As2 Cr1 Zr6 (P-62m, No. 189) by r2SCAN meta-GGA => magnetic polarization J 0.16 T, DOS spin polarization at EF 35 %
InAg6Al (P-6m2) by DFT (PBEsol) => formation energy per atom -0.07 eV/atom
La3Ni4In4 (Immm) by r2SCAN meta-GGA => N(EF) 0.55 per eV per atom
hexagonal YAlO3 by HSE06 hybrid DFT => computed energy gap 5.35 eV
ordered In0.5Al0.5SiS3 (P1, No. 1) by r2SCAN meta-GGA => V/N 23.0 Å³ per atom
Fe2 Mn1 O4 (Imma, No. 74) by r2SCAN+U => V/N 11.0 Å³ per atom; vs measured: Fe2 Mn1 O4 (Fd-3m): volume 10.96 Å³/atom (diffraction)
β-Nb2C by r2SCAN-L => electronic density of states near the Fermi level (within about 0.2 eV) 0.433 states/eV per atom
Mg2 Ru1 Sn1 (P6_3/mmc, No. 194) by r2SCAN meta-GGA => Vzz(Mg) -0.71 ×10²¹ V/m², Mg quadrupolar asymmetry parameter ηQ 0.00, magnitude of e²qQ/h at the Mg site 3.42 MHz, highest nuclear quadrupole resonance frequency of magnesium 1.02 MHz, Vzz(Ru) -1.00 ×10²¹ V/m², Ru quadrupolar asymmetry parameter ηQ 0.00
ordered TiIn0.5Ga0.5 (P4/mmm, No. 123), substitutional W impurity at the Ti site, site fraction 1/16 by r2SCAN+SOC => electronic density of states near the Fermi level (within about 0.4 eV) 0.630 states/eV per atom
Ga1 N1 (P4_2/mnm, No. 136) by r2SCAN meta-GGA => average LO phonon energy 89 meV
Ba3 Si4 Zn2 (C2/m, No. 12) by r2SCAN meta-GGA => small-sphere absorption in water over the 400–700 nm range 12 μm²/μm³, small-sphere absorption in water over the 700–1350 nm range 5.8 μm²/μm³
Li4 O6 Rh1 Sn1 (C2, No. 5) by r2SCAN shifted to the HSE06 gap => index of refraction at 589 nm along a principal axis tilted 5° from a 1.24, refractive index (589 nm, nearly ⊥ ab plane) 2.19, real part of the refractive index for E ∥ b at 589 nm 4.20